- FeCuO2 (R-3m, hexagonal axes, Z = 3, single crystal): cell volume (measured) 136.9 Å³
- PbO (P4/nmm, 4 atoms per cell, 77 K, diffraction): cell volume (measured) 78.71 Å³
- Y3Si5N9O (Pbcm, 72 atoms per cell, 150 K, diffraction): cell volume (measured) 851.4 Å³
- Y2Fe14B (P42/mnm, Z = 4, 300 K): cell volume (measured) 923.5 Å³